First-principles data

Crystal & Space group & Functional & KR (300 K, MLIP) [GPa] & experimental value \\
\hline
C1 Y1 & Pnma, no. 62 & a learned potential, Reuss's bound at 300 K, on a structure that the potential relaxed and DFT didn't & 123.5 & - \\
Ag2 Al1 & Pnma, no. 62 & a learned potential, Reuss's bound at 300 K, on a structure that the potential relaxed and DFT didn't & 99.9 & - \\
As2 Dy2 Ni1 & R-3m, no. 166 & PET-OMat, Reuss's bound at 300 K (on a structure that the potential relaxed and DFT didn't) & 89 & - \\
Ir1 Mg1 Zn2 & I4/mmm, no. 139 & a learned potential, Reuss's bound at 300 K, on a structure that the potential relaxed and DFT didn't & 122.7 & - \\
NiH & Fm-3m & PET-OMat, Reuss's bound at 300 K (on a structure that the potential relaxed and DFT didn't) & 177 & bulk modulus = 191 GPa (gamma2, fcc metal lattice with octahedral H (rocksalt), powder, 300 K, x-ray diffraction equation of state) \\
Bi2 Na3 Nd1 & P-3m1, no. 164 & PET-OMat, Reuss's bound at 300 K (on a structure that the potential relaxed and DFT didn't) & 25 & - \\
Hg4 Na1 Tl2 Tm1 & Amm2, no. 38 & a learned potential, Reuss's bound at 300 K, on a structure that the potential relaxed and DFT didn't & 43.4 & - \\
Ge3 P4 Pd1 & I-42m, no. 121 & a learned potential, Reuss's bound at 300 K, on a structure that the potential relaxed and DFT didn't & 89 & - \\
Ga1 Nb5 Sb2 & I4/mcm, no. 140 & a learned potential, Reuss's bound at 300 K, on a structure that the potential relaxed and DFT didn't & 168.4 & - \\
Al1 Cu1 Y1 & P-62m, no. 189 & a learned potential, Reuss's bound at 300 K, on a structure that the potential relaxed and DFT didn't & 79.6 & - \\
Cs2 Mo3 Sb3 & P-6m2, no. 187 & a learned potential, Reuss's bound at 300 K, on a structure that the potential relaxed and DFT didn't & 29 & - \\
Ca1 Cd1 Pb1 & P-62m, no. 189 & PET-OMAD, Reuss's bound at 300 K (on a structure that the potential relaxed and DFT didn't) & 34 & - \\
Nb1 Ru1 Sb1 & F-43m, no. 216 & PET-OMAD, Reuss's bound at 300 K, on a structure that the potential relaxed and DFT didn't & 162.8 & - \\
TiZn12 & I4/mmm & a learned potential, Reuss's bound at 300 K, on a structure that the potential relaxed and DFT didn't & 83.8 & - \\
Mo1 Zn9 & C2/m, no. 12 & a learned potential, Reuss's bound at 300 K, on a structure that the potential relaxed and DFT didn't & 91.8 & - \\